Calculated properties

Calculations on an Er-on-Lu substitution (Er_{Lu}) in Lu₅GaS₉ in #2 (most favourable growth environment for this defect, position 2i, (x, y, z) = (0.25, 0.49, 0.01)) with r2SCAN with HSE06 band edges yield a midgap formation energy of 0.03 eV.
Calculations on NdBiO₄ in #13 with hybrid DFT (HSE06) (remark: 4f levels left out) yield a calculated band-gap energy of 2.17 eV.
Calculations on a S monovacancy (V_{S}) in AgCu₂PS₄ in #121 with r2SCAN with HSE06 band edges yield a (0/2-) CTL above the VBM of 2.04 eV and a (0/2-) CTL below the CBM of 0.49 eV.
With r2SCAN+rVV10, we obtain for WS₈Cl₆ in #2 a calculated smallest direct band-gap energy Eg,dir of 0.66 eV and a calculated band-gap energy (incl. SOC) of 0.58 eV.
Calculations on Pr₂Be₂GeO₇ in #113 with DFT (r2SCAN) yield a square root of the c-axis mean-square displacement (MSD) of O at 298 K of 0.072 Å and a square root of the mean-square displacement (MSD) of O along an axis normal to c at 298 K of 0.076 Å.
With hybrid DFT (HSE06), we obtain for TiSnO₄ in #13 a V/N of 10.9 Å³ per atom.
Calculations on Sc₆FeBi₂ in #189 with DFT (r2SCAN) yield an average volume of scandium atoms by Bader partitioning of 14.4 Å^3, an average volume of iron atoms by Bader partitioning of 38.2 Å^3 and an average volume of bismuth atoms by Bader partitioning of 41.4 Å^3.
Calculations on Rb₂HgPdCl₆ in #139 with r2SCAN+rVV10 yield an electron mass m* in the basal (ab) plane of 2.1 m0 and a me* along c of 0.25 m0.
In the lab, Ga2O3 (beta (monoclinic), C2/m) shows a highest zone-centre phonon of 766.2 cm⁻¹ (single crystal, Raman spectroscopy). With r2SCAN, harmonic, we obtain for Ga₂O₃ in #229 a r2SCAN frequency of the lowest optical mode at Γ (negative values denote imaginary frequencies) of 26 cm⁻¹, a highest Γ-point phonon frequency without LO-TO splitting (r2SCAN) of 633 cm⁻¹, a r2SCAN minimum phonon frequency ω_min over cell-doubling modes (< 0 if imaginary) of 65 cm⁻¹, a r2SCAN most negative phonon frequency (0 if no imaginary modes) of 0 cm⁻¹, a maximum phonon frequency (r2SCAN) of 653 cm⁻¹ and an avg. phonon freq. (DFT, r2SCAN) of 367 cm⁻¹.
With HISS, we obtain for MgBeZn2Te4 in R3m a lowest zone-center optical phonon frequency (negative if imaginary) of 35.52 cm⁻¹.
With DFT (r2SCAN), we obtain for Sc6FeIn2 in P-62m a Drude plasma energy ħΩ_p of 2.54 eV, an RMS Fermi velocity of 3.19 ×10⁵ m/s, a resistivity–mean free path product (ρλ) of 27.4 ×10⁻¹⁶ Ω m², an ωp,min of 1.33 eV, a maximum plasma energy ħω_p of 3.97 eV and a figure of merit ρλ along the optimal transport axis of 12.4 ×10⁻¹⁶ Ω m².
With vdW-DF-cx, we obtain for TaNb6C3N4 in Cm a mean density of states in a window of roughly ±0.4 eV centred on EF of 0.481 states/eV per atom.